## V2ZrC3 (No. 139)
DFT-PBEsol results
lowest zone-center optical phonon frequency (negative if imaginary): 208.3 1/cm

## WOBr4 (I4)
r2SCAN+D4 with independent particles and r2SCAN+D4's gap results
ε∞ (IPA): 7.57
variation of the optical absorption onset with polarisation: 0.36 eV

## InBa2O3Cl (No. 129)
r2SCAN+rVV10 results
magnetic moment: 0.00 Bohr magnetons per atom

## CaMg2Bi2 (P-3m1), at 4 GPa
PET-OMAD-S (machine-learned potential) results
remark: without LO-TO splitting
highest Γ-point phonon frequency: 253 1/cm

## CoSc2LiC4 (No. 71)
DFT-r2SCAN results
remark: the magnetic order is undecided
magnetic moment: 0.00 Bohr magnetons per atom

## zircon-type yttrium orthoarsenate
DFT-PBEsol results
directionally averaged hole effective mass (harmonic mean): 2.796 mₑ

## Mn2Sr2O5 (No. 55)
DFT-PBE results
density ρ: 5.31 g/cc
energy relative to competing phases: -27 meV/atom
cohesive energy: 5.23 eV atom⁻¹

## CoBrCl (No. 31)
r2SCAN+U results
max. atomic moment: 2.65 Bohr magnetons
volume magnetization μ0M: 0.00 T
ferromagnetic stabilization energy relative to the lowest competing magnetic order: -30 meV per magnetic atom

## GeSiC2 (P-4m2)
vdW-DF-cx results
calculated Eg (direct): 1.854 eV

## D022 Ga3Ta, in the unit cell of TaAl3
DFT-PBEsol results
DOS within ~0.2 eV of EF: 0.215 states/eV per atom

## CaSiP2 (No. 19)
DFT-r2SCAN results
magnetic moment: 0.00 Bohr magnetons per atom

## monoclinic digallium trisulfide
HSE06@PBE results
calculated energy band gap: 2.94 eV
observed: band gap 2.8 eV

## Sn2CdCaO6 (No. 146)
a calculation of effective masses (r2SCAN on HSE06's structure, without spin-orbit coupling) results
direction-averaged hole mass: 5.84 mₑ
conduction-band density of states effective mass: 0.28 mₑ
minimum directional electron effective mass: 0.28 mₑ
maximum directional electron effective mass: 0.29 mₑ
vertical energy gap from the conduction band edge to the next band up: 4.35 eV
hole DOS mass: 14.01 mₑ

## CuInTe2 (copper indium ditelluride) (No. 115), two-dimensional (2D) nanosheet, 2L
PET-OMat-S+D3(BJ) (machine-learned potential) results
cleaving energy: 0.51 J/m^2

## ZnNi2LiB2 (No. 38)
DFT-r2SCAN results
density ρ: 5.76 g/cc
energy relative to competing phases: 140 meV/atom
cohesive energy: 4.28 eV atom⁻¹
density of states at the Fermi level: 0.28 per eV per atom

## Ag5Fe3Al2S10 (C222)
DFT-r2SCAN results
max. atomic moment: 3.49 Bohr magnetons
volume magnetization μ0M: 0.00 T
ferromagnetic stabilization energy relative to the lowest competing magnetic order: -333 meV per magnetic atom

## SnPbS2 (No. 26)
r2SCAN+rVV10 results
electron effective mass m*: 0.24 mₑ

## ZnMnCl4, two-dimensional (2D) nanosheet
DFT (LDA) results
magnetic moment: 0.83 Bohr magnetons per atom

## wulfenite (lead molybdenum oxide) (No. 88)
HSEsol results
formation enthalpy: -1.80 eV atom⁻¹
observed: formation enthalpy -1051.9 kJ/mol, or -1.817 eV/atom (wulfenite, 298.15 K)

## LiZnP (lithium zinc phosphide) (No. 216)
DFT-PBEsol results
lowest zone-center optical phonon frequency (negative if imaginary): 236.0 1/cm
average lattice thermal conductivity at 300 K: 10.11 W/(m K)
direction-averaged lattice contribution to the thermal conductivity at 300 K with every element isotopically pure: 10.33 W/(m K)

## Cu3Co3Fe2 (No. 99), substitutional Zn impurity at the Cu site (Zn(Cu)) (next to 4 Co, 4 Cu and 4 Fe), dopant: Zn, 16.7%
DFT-PBEsol results
DOS within ~0.4 eV of EF: 0.841 states/eV per atom
spin polarisation near the Fermi level: -47.71 %
net μ_spin per cell: 19.33 Bohr magnetons
maximum local spin moment: 2.598 Bohr magnetons

## CsCdI3 (caesium cadmium triiodide) (No. 69)
DFT-HSE06 results
magnetic moment: 0.00 Bohr magnetons per atom

## GaPSeS3 (No. 1)
r2SCAN+rVV10 results
calculated minimum direct energy gap: 2.71 eV

## GaInN2 (No. 166)
HSE06@PBE results
calculated Eg (direct): 1.683 eV
observed: In0.5Ga0.5N (alloy, wurtzite, P63mc): band gap 1.75 eV (film, 295 K, optical absorption)

## Cd2CaS3 (No. 65)
DFT-r2SCAN results
calculated energy band gap: 0.00 eV

## Th4BiPbN4 (No. 123)
r2SCAN+rVV10 results
formation enthalpy: -1.66 eV atom⁻¹

## LaIn2I5 (Amm2)
r2SCAN+rVV10 results
conduction-band density of states effective mass: 3.87 mₑ
minimum directional electron effective mass: 3.16 mₑ
vertical energy gap from the conduction band edge to the next band up: 0.19 eV
hole DOS mass: 1.55 mₑ
lowest hole effective mass in any crystal direction: 0.32 mₑ
energy separation between the highest and second-highest valence bands at the VBM k-point: 0.18 eV

## Rb2(N3)Cl (C2/m)
r2SCAN+rVV10 results
V/N: 25.9 Å3/atom

## BaGeH (No. 63)
DFT-r2SCAN results
density ρ: 4.79 g/cc
energy relative to competing phases: 57 meV/atom
cohesive energy: 3.33 eV atom⁻¹
density of states at the Fermi level: 0.27 per eV per atom

## InSrTl3Te3 (No. 42)
r2SCAN+rVV10 results
density ρ: 7.56 g/cc
energy relative to competing phases: 21 meV/atom
cohesive energy: 3.13 eV atom⁻¹

## CuAu-ordered GaInSb2
DFT-PBE results
V/N: 33.1 Å3/atom

## GaBP2 (R3m)
r2SCAN+rVV10 results
remark: doubtful: it includes the strain energy of another functional's geometry
formation enthalpy: -0.23 eV atom⁻¹